Calculated properties

ordered Pt$_{2}$Ge$_{0.5}$Si$_{0.5}$ [P4/mmm], neutral Si vacancy defect ($\mathrm{Vac_{Si}}$), 24 atoms per supercell by LDA -> density of electronic states g(E) within roughly 0.4 eV on either side of the Fermi level 0.348 states/eV per atom
NiGe$_{4}$ [P3$_{1}$21] by HSE06 -> density of electronic states g(E) within roughly 0.4 eV on either side of the Fermi level 0.308 states/eV per atom
CuSn$_{2}$S$_{4}$ [Fd-3m] by LDA -> density of electronic states g(E) within roughly 0.4 eV on either side of the Fermi level 0.377 states/eV per atom
YCo3 [R-3m] by SCAN -> density of electronic states g(E) within roughly 0.4 eV on either side of the Fermi level 0.817 states/eV per atom, DOS spin polarization near E$_{F}$ -52.02 %, maximum local spin moment 1.762 μB; vs measured: ordered moment 0.8 μB (single crystal, for Co, polarised neutron diffraction)
Ti2Al5 [I4/mmm], neutral Al-on-Ti antisite, 35-atom cell by WC -> density of electronic states g(E) within roughly 0.4 eV on either side of the Fermi level 0.654 states/eV per atom
Rh$_{3}$Cu [I4/mmm], Ag replacing Cu ($\mathrm{Ag_{Cu}}$), 1-in-8 replacement by HSE06 -> density of electronic states g(E) within roughly 0.4 eV on either side of the Fermi level 0.749 states/eV per atom
La$_{6}$NbO$_{12}$ [R-3] by PBEsol -> density of electronic states g(E) within roughly 0.4 eV on either side of the Fermi level 0.838 states/eV per atom, isotropic shear modulus μ (Hill approximation) 51.53 GPa, isotropic Young's modulus in the Voigt–Reuss–Hill (VRH) scheme 137.1 GPa, stiffness matrix element C11 205.8 GPa, stiffness matrix element C12 109.2 GPa, stiffness matrix element C13 87.67 GPa
Ba$_{2}$IrO$_{4}$ [I4/mmm], neutral Ir vacancy defect ($\mathrm{Vac_{Ir}}$), 35 atoms per supercell by r²SCAN -> density of electronic states g(E) within roughly 0.4 eV on either side of the Fermi level 0.571 states/eV per atom